Simulation summary

Mo3CrN4 (P-6m2), (11-20) surface, 4.2 Å film
functional: DFT (r2SCAN)
remark: doubtful
surface energy γ: 2.48 J m⁻²

MoWC (Pmn21)
functional: PW91
remark: doubtful: it includes the strain energy of another functional's geometry
formation energy: -0.14 eV per atom

LuBi2O4Cl (P4/mmm)
functional: DFT (PBE)
V/N: 17.3 Å3/atom
experimental value: volume = 16.18 Å³/atom (diffraction)

K3Mg2Cl7 (I4/mmm)
functional: r2SCAN+rVV10
ε$_{s}$: 8.6

ordered Nb$_{0.25}$Ta$_{0.75}$ (P4/mmm)
functional: DFT (r2SCAN)
remark: without LO-TO splitting
maximum zone-center phonon frequency (no LO-TO splitting): 195 cm⁻¹

Na$_{2}$Ag$_{2}$F$_{9}$ (sodium silver fluoride) (C2/m)
functional: DFT (r2SCAN)
formation energy: -1.69 eV per atom

LiI (Fm-3m), +1.5% biaxial strain in the (001) plane, other dimensions held
functional: mBJ
hole conductivity effective mass (directional harmonic mean): 0.811 m_e

C15 ZrZn$_{2}$
functional: DFT (PBEsol)
a-axis lattice constant: 7.278 Å
ρ: 7.648 g/cm³
mean nearest-neighbour distance: 2.721 Å
shortest Zn–neighbor distance in the first coordination shell: 2.573 Å
longest Zn–X distance (X = first-shell neighbor): 2.573 Å
experimental value: a = 7.39 Å (cubic), density = 7.16 g/cm³ (cubic)

VFe$_{2}$Cd intermetallic (Fm$\bar{3}$m)
functional: DFT (PBEsol)
remark: doubtful
C$_{12}$: 146.5 GPa
C$_{44}$: 74.59 GPa
largest atomic spin magnetic moment: 0.995 μB
ν$_{VRH}$: 0.358
polycrystalline longitudinal sound velocity: 5.152 km/s
S-wave velocity of the polycrystalline material: 2.421 km/s

CaZn$_{2}$Al$_{2}$ intermetallic (I4/mmm), wavelength: 633, thickness: 10
functional: PBEsol, from the optical spectrum
intraband plasma energy ħω_p: 6.30 eV

Y$_{3}$ThCoC$_{3}$ (yttrium thorium cobalt carbide) (Imm2)
functional: PBEsol, fully quasi-harmonic
PBEsol orientation-averaged coefficient of linear thermal expansion α at 300 K in the full quasiharmonic approximation: 6.4 10⁻⁶/K

3C-SiC (F-43m), +1.2% uniaxial strain along [110]
functional: DFT (PBE)
hole conductivity effective mass (directional harmonic mean): 0.494 m_e
ΔE vs. the undeformed cell: 2.115 meV atom⁻¹
stress along the uniaxial loading direction (positive for tension): 5.355 GPa
experimental value: unstrained SiC (3C, F-43m): hole mass = 0.45 m_e